DFT results

vdW-DF predicts that Na$_{2}$NiO$_{2}$ (space group No. 164) has a magnetization M of 0.27 μB per atom.
r²SCAN+U gives MgO$_{20}$P$_{4}$V$_{4}$ (space group No. 2) a C11 of 191 GPa, a C12 of 52.6 GPa, a C13 of 62.2 GPa, a C22 of 215 GPa, a C23 of 84.5 GPa and a C33 of 200 GPa.
r2SCAN predicts that BaSr2Si3O9 (space group P-1) has a volume per atom of 14.5 Å³ per atom.
r2SCAN gives In$_{2}$N$_{2}$Sr (space group No. 194) a r²SCAN energy gap without spin-orbit interaction of 0.62 eV.
r2SCAN predicts that Fe$_{2}$Ge$_{4}$La$_{3}$Pd$_{2}$ (space group No. 71) has a D(E$_{F}$) of 0.35 per eV per atom.
strained cells' stresses (r²SCAN+rVV10) predicts that orthorhombic GeMgN$_{2}$ has a longitudinal elastic constant supplied to AMSET of 286 GPa.
r2SCAN gives Au1 Cu1 Mg2 (space group #225) a Cu 3d electron count per atom (filled states) of 9.9, an occupied Cu 3d band centre relative to E$_{F}$ of -3.02 eV, an Au 5d electron count per atom (filled states) of 9.8 and an occupied Au 5d band centre relative to E$_{F}$ of -5.33 eV.
r²SCAN-L gives Al$_{2}$As$_{3}$Ga (space group No. 156) a formation energy of -0.54 eV per atom.
r²SCAN+rVV10 predicts that C$_{16}$H$_{32}$N$_{6}$NiO$_{14}$ (space group No. 2) has a zz component of the Ni electric-field-gradient tensor in its principal axis system of -3.87 ×10²¹ V/m², a (V$_{xx}$ − V$_{yy}$)/V$_{zz}$ at the Ni site of 0.57, an unsigned quadrupole coupling constant (QCC) of Ni of 15.2 MHz and a highest Ni NQR frequency of 7.99 MHz.
r2SCAN gives CuCrSnS4 (space group Imma) a 1D u$_{rms}$(Cu) at 0 K of 0.050 Å, a 1D u$_{rms}$(Cr) at 0 K of 0.041 Å, a 1D u$_{rms}$(Sn) at 0 K of 0.036 Å and a 1D u$_{rms}$(S) at 0 K of 0.047 Å.
r²SCAN+rVV10 predicts that C$_{8}$H$_{2}$ClIN$_{2}$S$_{2}$Se$_{2}$ (space group No. 7) has a mean Bader atomic volume of chlorine of 29.1 Å^3.
r²SCAN+rVV10 shifted to the HSE06 gap gives LuRb$_{2}$S$_{4}$Sc (space group No. 164) a threshold energy for direct absorption of 1 per micrometer of 3.80 eV, a calculated optical absorption onset relative to E$_{g}$ of 0.83 eV, a threshold energy for direct absorption of 10 per micrometer of 3.91 eV, an optical absorption coefficient for vertical transitions at a wavelength of 589 nm of 0.00 per μm and an ideal solar cell efficiency η (thickness L = 0.5 μm, direct absorption) of 0.2 %.
r2SCAN predicts that AsMg$_{2}$Ni$_{3}$ (space group No. 194) has an interband contribution to ε$_{2}$ at 0.5 eV of 82, an interband contribution to ε$_{2}$ at 0.75 eV of 50, an interband contribution to ε$_{2}$ at 1 eV of 46, an interband contribution to ε$_{2}$ at 1.25 eV of 27, an interband contribution to ε$_{2}$ at 1.5 eV of 21 and an interband contribution to ε$_{2}$ at 2 eV of 15.
Measurements on CsO6ScSe2 (Pnma) find a volume of 17.12 Å³/atom (298 K, diffraction). PBE+D3 predicts that CsO$_{6}$ScSe$_{2}$ (space group No. 62) has a volume per atom of 17.4 Å³ per atom.
r²SCAN+rVV10 gives Sc$_{5}$Ge$_{3}$(10$\bar{1}$1) on a CoSn$_{2}$(101) substrate a work of separation of 2.14 J m⁻², a smallest cross-interface atomic separation of 2.34 Å and a junction contact potential of -1.03 eV.
HSE06 gives a S-for-P substitution in HgP$_{2}$ (space group No. 96) (site 8b at 0.02 0.02 0.63) a transition level (+/−) above E$_{v}$ of 1.41 eV and a transition level (+/−) below E$_{c}$ of 0.41 eV.
r²SCAN+U gives Fe$_{2}$La$_{2}$O$_{7}$ (space group No. 227) a zz component of the La electric-field-gradient tensor in its principal axis system of -19.7 ×10²¹ V/m², a (V$_{xx}$ − V$_{yy}$)/V$_{zz}$ at the La site of 0.00, an unsigned quadrupole coupling constant (QCC) of La of 98.2 MHz, a highest La NQR frequency of 21.0 MHz, a zz component of the Fe electric-field-gradient tensor in its principal axis system of 0.76 ×10²¹ V/m² and a (V$_{xx}$ − V$_{yy}$)/V$_{zz}$ at the Fe site of 0.00.
r2SCAN predicts that the F$_{2}$Hg(1 1 0) surface (space group No. 225) (terminated by half a plane of F2Hg over F2Hg) has a surface energy of 0.41 J m⁻².
r2SCAN gives AgO$_{4}$Te (space group No. 2) an E_above_hull of 72 meV/atom, an E$_{coh}$ of 3.40 eV per atom, a ρ$_{calc}$ of 6.28 g/cm^3 and a formation enthalpy with spin-orbit coupling of -0.641 eV per atom.
PBEsol predicts that CuPt$_{2}$Zr (space group No. 139) (on the lattice of TiPt2Cu) has an intrinsic resistivity at 300 K of 7.2 μΩ-cm.
r2SCAN predicts that Pd$_{4}$Sb (space group No. 65) has an interband ε$_{2}$ averaged over 800–2500 nm of 31.
diffusion Monte Carlo on cohesion (with LDA's fixed nodes, against r²SCAN) gives Li2SiS3 (space group Cmc21) a change in cohesive energy on going from DFT to diffusion QMC of 0.04 eV per atom.
In the lab, Fe2Zr (Fd-3m) shows a shear modulus of 75.6 GPa (longitudinal and transverse sound velocities) and a Young's modulus of 186 GPa (polycrystal, sound velocities). r2SCAN predicts that C15 Fe$_{2}$Zr (space group No. 227) has a rigidity modulus of 85 GPa and a Young's modulus of 211 GPa.
r²SCAN+rVV10 predicts that CsICl2 (space group R-3m) has a square root of the c-axis mean-square displacement (MSD) of Cs at 298 K of 0.180 Å, an rms displacement of Cs perpendicular to c at 298 K of 0.171 Å, a square root of the c-axis mean-square displacement (MSD) of I at 298 K of 0.146 Å, an rms displacement of I perpendicular to c at 298 K of 0.146 Å, a square root of the c-axis mean-square displacement (MSD) of Cl at 298 K of 0.150 Å and an rms displacement of Cl perpendicular to c at 298 K of 0.182 Å.
vdW-DF3-opt2 predicts that PtRh$_{2}$V (space group No. 40) has a near-Fermi-level density of states (DOS, window half-width ≈ 0.2 eV) of 0.785 states/eV per atom.
HSE06 predicts that Ag2Co3(P2O7)2 (space group P-1) has a max abs(m) in Co atomic spheres of 2.66 Bohr magnetons.
r²SCAN+U shifted to the HSE06 gap predicts that CaCs$_{5}$F$_{15}$Ni$_{4}$ (space group No. 194) has a long-wavelength index of refraction of 1.54, an ε$_{inf}$ of 2.37, a RI at 589 nm of 1.55, an optical anisotropy Δn in the long-wavelength limit of 0.010, a Δn at 589 nm of 0.010 and a constringence of 79.
HSE06 predicts that HgNi$_{2}$O$_{6}$Te (space group No. 146) has a calculated bandgap energy of 2.19 eV.
r2SCAN predicts that BeTe$_{2}$Zn (space group No. 122) has a NLO coefficient d$_{powder}$ of 21.5 pm/V, a maximum second-order NLO coefficient d for co-polarized fundamental and SH waves of 29.3 pm/V and a Miller coefficient of 0.082 pm/V.
r²SCAN+rVV10 predicts that C$_{12}$H$_{12}$BN$_{8}$O$_{4}$PbRe (space group No. 2) has an effective hole mass for density of states calculations of 6.3 m₀, an effective density of states in the valence band at 300 K of 4e+20 cm^-3 and a VB1–VB2 splitting of 0.09 eV.
r2SCAN predicts that BiO$_{3}$Y (space group No. 15) has a Pugh ratio (K/G) of 1.76, a longitudinal sound velocity of 4.15 km s⁻¹, a S-wave velocity V$_{S}$ of 2.36 km s⁻¹, a mean sound speed of 2.62 km s⁻¹, a θ$_{D}$ of 308 K and a κ$_{L}$,min of 0.77 W/(m K).
r2SCAN predicts that MnNaP (space group No. 129) (at 600 K) has a phonon thermal conductivity of 2.8 W/(m K), a lattice thermal conductivity κ$_{pure}$ of isotopically pure material of 2.8 W/(m K), a lattice contribution to the thermal conductivity with 100 nm grains of 2.2 W/(m K), a lattice contribution to the thermal diffusivity of 1.3 mm²/s, an isochoric volumetric heat capacity of 2.17 MJ/(m³ K) and a heat-capacity-weighted mean anharmonic linewidth relative to frequency (%) of 4.3.